crystal; symmetry; system; measured; functional; remark; result
zirconium tetrafluoride; P2_1/c; Ta atom occupying a Zr lattice site; -; r2SCAN with HSE06 band edges; further charges may be stable; "number of unpaired electrons in the +1 charge state 0.00; number of unpaired electrons in the 0 charge state 1"
gallium triiodide; P2_1/c; -; -; r2SCAN shifted to the HSE06 gap + spin-orbit coupling; -; "RI at 589 nm (along b) 2.24; refractive index n for 589 nm light polarised normal to (001) 2.26; RI at 589 nm (along a) 2.27"
1T-tin diselenide; P-3m1; temperature: 300; thermal conductivity = 0.9 W/(m K) (single crystal, along c, 300 K, laser flash); r2SCAN+rVV10; -; r2SCAN BTE lattice thermal conductivity along c at 300 K 1.52 W/m-K
C8H18Cl2Cu2S2; P2_1/c; -; -; r2SCAN+rVV10; -; "electric field gradient Vzz at Cu 2.36 ×10²¹ V/m²; η of the EFG at Cu 0.40; Cu quadrupolar coupling magnitude 12.6 MHz; Cu NQR frequency ν_NQR (highest line) 6.45 MHz; electric field gradient Vzz at S -16.6 ×10²¹ V/m²; η of the EFG at S 0.74"
C3H3N7O3; P-1; -; -; r2SCAN+rVV10; -; "linear pressure coefficient of Eg -117 meV/GPa; computed hydrostatic deformation potential of the gap (dE_g/dlnV) 1.79 eV; computed hydrostatic deformation potential of the lowest direct gap (dE/d ln V) 1.45 eV; inverse volume compressibility 15.3 GPa"
Sc4Au3Sn; R-3m; -; -; r2SCAN; -; "tin 5p occupation number per atom 3.5; occupied Sn 5p band center relative to the Fermi level -2.58 eV"
a-Ni41Cu24Al23P12; -; -; -; r2SCAN; a learned potential made the glass; "material density 6.846 g cm⁻³; mean coordination number ⟨r⟩ 11.783; bond length (mean) 2.539 angstrom; per-atom formation energy -0.324 eV atom⁻¹"
4H-silicon carbide; -; C vacancy paired with an Al atom occupying a Si lattice site; -; HSE06; -; "total magnetic moment in charge state +1 0 μ_B; total magnetic moment in charge state 0 1 μ_B; total magnetic moment in charge state -2 1 μ_B"